Formula; Symmetry; System; measured; Theory; Remark; Result
Heusler GaNi2Ta; -; at 300 K; -; DFT-r2SCAN; "metallic, and in good metals electrons carry most of the heat; the lattice part leaves out scattering by electrons, so may be too high"; "lattice thermal conductivity 2.0 W/(m K); isotopically pure lattice thermal conductivity 2.0 W/(m K); lattice thermal conductivity in 100 nm grains 1.8 W/(m K); lattice thermal diffusivity 0.66 mm²/s; isochoric heat capacity 3.05 MJ/(m³ K); heat capacity weighted anharmonic linewidth percent of frequency 7.0"
Li2O2; P-62m, No. 189; at 300 K; -; DFT-r2SCAN; -; "lattice thermal conductivity 8.1 W/(m K); isotopically pure lattice thermal conductivity 8.1 W/(m K); lattice thermal conductivity in 100 nm grains 7.1 W/(m K); lattice thermal diffusivity 2.1 mm²/s; isochoric heat capacity 3.80 MJ/(m³ K); heat capacity weighted anharmonic linewidth percent of frequency 5.0"
InNi3; P63/mmc, No. 194; at 300 K; -; DFT-r2SCAN; "metallic, and in good metals electrons carry most of the heat; the lattice part leaves out scattering by electrons, so may be too high"; "lattice thermal conductivity (a) 4.2 W/(m K); lattice thermal conductivity (b) 4.2 W/(m K); lattice thermal conductivity (c) 6.8 W/(m K)"
MnPSe3; R-3, No. 148; at 300 K; thermal conductivity = 7 W/(m K) (single crystal, in the basal plane, 295 K, steady-state heater and two thermocouples); r²SCAN+rVV10; -; "lattice thermal conductivity 3.1 W/(m K); isotopically pure lattice thermal conductivity 3.1 W/(m K); lattice thermal conductivity in 100 nm grains 2.1 W/(m K); lattice thermal diffusivity 1.9 mm²/s; isochoric heat capacity 1.62 MJ/(m³ K); heat capacity weighted anharmonic linewidth percent of frequency 1.7"
K2Pd2USe4; C2/m; at 300 K; -; r²SCAN+rVV10; "metallic, and in good metals electrons carry most of the heat; the lattice part leaves out scattering by electrons, so may be too high"; "lattice thermal conductivity (a) 1.3 W/(m K); lattice thermal conductivity (b) 1.7 W/(m K); lattice thermal conductivity (c) 0.85 W/(m K)"
BaBiF7Mg; P21/c, No. 14; at 300 K; -; DFT-r2SCAN; -; "lattice thermal conductivity (a) 0.84 W/(m K); lattice thermal conductivity (b) 0.95 W/(m K); lattice thermal conductivity (c) 0.86 W/(m K)"
B3CrO9Sr3; R-3, No. 148; at 600 K; -; r²SCAN+U; -; "lattice thermal conductivity 1.8 W/(m K); isotopically pure lattice thermal conductivity 1.9 W/(m K); lattice thermal conductivity in 100 nm grains 1.6 W/(m K); lattice thermal diffusivity 0.60 mm²/s; isochoric heat capacity 3.07 MJ/(m³ K); heat capacity weighted anharmonic linewidth percent of frequency 3.8"
AgO8W2Y; P2/c, No. 13; at 300 K; -; DFT-r2SCAN; -; "lattice thermal conductivity (a) 1.4 W/(m K); lattice thermal conductivity (b) 0.85 W/(m K); lattice thermal conductivity (c) 1.2 W/(m K)"
Sc4SeS5; C2/m; at 300 K; -; DFT-r2SCAN; -; "lattice thermal conductivity (a) 4.7 W/(m K); lattice thermal conductivity (b) 8.3 W/(m K); lattice thermal conductivity (c) 3.0 W/(m K)"
CdZnSi2As4; I-4; at 600 K; -; DFT-r2SCAN; -; "lattice thermal conductivity (a) 5.1 W/(m K); lattice thermal conductivity (b) 5.1 W/(m K); lattice thermal conductivity (c) 4.6 W/(m K)"
AlO6SbV; P42nm, No. 102; at 300 K; -; r²SCAN+U; -; "lattice thermal conductivity 21 W/(m K); isotopically pure lattice thermal conductivity 21 W/(m K); lattice thermal conductivity in 100 nm grains 11 W/(m K); lattice thermal diffusivity 7.3 mm²/s; isochoric heat capacity 2.85 MJ/(m³ K); heat capacity weighted anharmonic linewidth percent of frequency 0.95"
ZnIrAsO6; P-31c; at 600 K; -; DFT-r2SCAN; -; "lattice thermal conductivity (a) 4.1 W/(m K); lattice thermal conductivity (b) 4.1 W/(m K); lattice thermal conductivity (c) 2.1 W/(m K)"